GW (G0W0 from PBE) gives MgB<sub>2</sub>C<sub>2</sub> in P-3m1, No. 164 a calculated direct band gap of 3.872 eV.
HSE06 gives ZnO in F-43m a calculated direct band gap of 2.377 eV. When it is measured, the band gap is 3.27 eV (zinc blende).
PBE+D3(BJ) predicts that rock-salt MgO (at 3 GPa) has a calculated direct band gap of 4.975 eV. As measured, MgO (Fm-3m) at ambient pressure has a band gap of 7.8 eV (direct).
HSE06@PBE predicts that Y<sub>3</sub>TaO<sub>7</sub> in Cmcm, No. 63 (at 16 GPa) has a calculated direct band gap of 5.357 eV.
PBE0 predicts that zinc-blende BP (at 20 GPa) has a calculated direct band gap of 5.237 eV. As measured, BP (F-43m) has a smallest direct gap of 4.25 eV (film, photo- and electroreflectance).
HSE06 gives Mg2Si in Fm-3m (-1.5% uniaxial strain along [001]) (remark: doubtful: the step to a band edge, which was taken from another method's bands, may not hold here) a calculated direct band gap of 2.609 eV. Experimentally, unstrained Mg2Si (fluorite, Fm-3m) has a smallest direct gap of 2.1 eV (Γ15 to Γ1 transition, from optical spectra).
PBEsol predicts that In<sub>2</sub>GaN<sub>3</sub> in Immm, No. 71 has a calculated direct band gap of 0.402 eV.
HSE06@PBE gives MgZn<sub>2</sub>S<sub>3</sub> in I-4m2, No. 119 a calculated direct band gap of 3.662 eV.
AM05 predicts that corundum-type In<sub>2</sub>O<sub>3</sub> in R-3c, No. 167 has a calculated direct band gap of 1.166 eV. In the lab, In2O3 (Ia-3) shows an optical gap of 3.75 eV (undoped).
GW (G0W0 from PBE) predicts that ordered AlP<sub>0.5</sub>Sb<sub>0.5</sub> in P-4m2, No. 115 (+1.2% uniaxial strain along [110]) has a calculated direct band gap of 1.180 eV.
GW (G0W0 from PBE) predicts that Sc<sub>2</sub>GaN<sub>3</sub> in I4/mmm, No. 139 has a calculated direct band gap of 1.405 eV.
r2SCAN gives antifluorite K<sub>2</sub>Te a calculated direct band gap of 2.638 eV.
HSE06@PBE gives cubic CsGeBr<sub>3</sub> a calculated direct band gap of 0.779 eV.
revPBE gives ordered Cd<sub>0.5</sub>Zn<sub>0.5</sub>O in P3m1, No. 156 (+1.5% biaxial strain in the (0001) plane, other dimensions held) a calculated direct band gap of 0.161 eV.
LDA predicts that TaSbO<sub>5</sub> in Pm, No. 6 has a calculated direct band gap of 2.199 eV.
GFN1-xTB (tight binding) gives W3MoS8 in Imm2 (+2.25% shear strain between [100] and [010]) a calculated direct band gap of 1.784 eV. Measurements on Mo0.25W0.75S2 (alloy, P63/mmc) find a band gap of 2.27 eV (1 layer, 300 K, scanning tunnelling spectroscopy).